First-principles data

Crystal; Space group; System; Functional; Remark; Average volume per atom [Å³ per atom]; expt.
monoclinic GdP7; P2_1/c, monoclinic; -; r²SCAN; -; 19.4; -
orthorhombic K2S3O6; Pnma, orthorhombic; -; r²SCAN; -; 17.5; volume = 17.43 Å³/atom (diffraction)
Ba3Sr3O2Se4; C2; -; r²SCAN; -; 28.6; -
tetragonal CuPd2Fe; P4/mmm, tetragonal; -0.75% [001] uniaxial strain; HSE06; doubtful: the cells may be in different spin or electronic states, so their differences needn't come from the stated change; 14.0; -
trigonal SiGe; P3m1, trigonal; -; HSE06; -; 21.4; -
tetragonal AlPdSc2; P4/mmm, tetragonal; -; r²SCAN; -; 18.6; -
Fe5Co6Ge; Immm; -; r²SCAN; -; 11.5; -
tetragonal Cu2TaZrGe4; P4mm, tetragonal; -; r²SCAN; -; 15.7; -
SrGaSb; Pnma; -; r2SCAN+rVV10; -; 30.2; -
rhombohedral AuRb3C4N4; R3c, rhombohedral; -; HISS+SOC; -; 22.9; -
Hg3SSe2; P3m1; -; PET-OMAD-S (machine-learned potential); -; 27.6; -
hexagonal Co3YB2; P6/mmm, hexagonal; at p = 10 GPa; TM; -; 10.2; Co3YB2 (P6/mmm) at ambient pressure: volume = 11.01 Å³/atom (diffraction)
Rb2YbNb2O7; I4/mmm; -; r²SCAN; -; 14.8; -
TiCoPt2; P4/mmm; -; r²SCAN; -; 14.0; -
orthorhombic Co3Fe3Mn; Fmm2, orthorhombic; -1.2% [010] uniaxial strain; MACE-MPA-0 (machine-learned potential); -; 11.5; -
tetragonal Cu2Au2La; I4/mmm, tetragonal; -; MACE-MPA-0 (machine-learned potential); -; 20.3; -
rhombohedral PaY3Rb3Se8; R-3m, rhombohedral; -; r2SCAN+rVV10; -; 32.2; -
triclinic WRh2O7; P-1, triclinic; -; r2SCAN+rVV10; -; 10.7; -
orthorhombic VTaO5; Pnma, orthorhombic; -; r²SCAN; -; 16.4; volume = 16.19 Å³/atom (diffraction)
Fe14GaAl; Cmmm; -; r²SCAN; -; 11.9; -
tetragonal SnCu3; I4/mmm, tetragonal; -; AM05; -; 13.9; SnCu3 (Cmcm): volume = 14.27 Å³/atom (293 K, diffraction)
tetragonal SnInNi2; P4/mmm, tetragonal; -; GGA-PBEsol; -; 15.1; -
rhombohedral Zn2HgMg2Se5; R3m, rhombohedral; -; PET-OMat-S (machine-learned potential); -; 26.3; -
monoclinic AlZn2Y3; C2/m, monoclinic; -; SevenNet-0 (machine-learned potential); -; 23.3; -
CuGaW2O8; C2/c; -; r²SCAN; -; 10.7; -
triclinic C16H8Fe3N2O8S2; P-1, triclinic; -; r2SCAN+rVV10; -; 12.5; -
cubic Sn4LaCa; F-43m, cubic; -; HSE06; -; 28.8; -
ScRu2Sn2; Pmmn; -; r²SCAN; -; 19.1; -
cubic Hg3CaF8; Pm-3m, cubic; -; r²SCAN; -; 14.1; -
trigonal MnGeO7S; P-3, trigonal; -; r2SCAN+rVV10; -; 10.5; -
monoclinic AlBa2Te4; P2_1/m, monoclinic; -; HISS; -; 37.0; -
monoclinic SnPd6Ca2; C2/m, monoclinic; -; r²SCAN; -; 19.1; -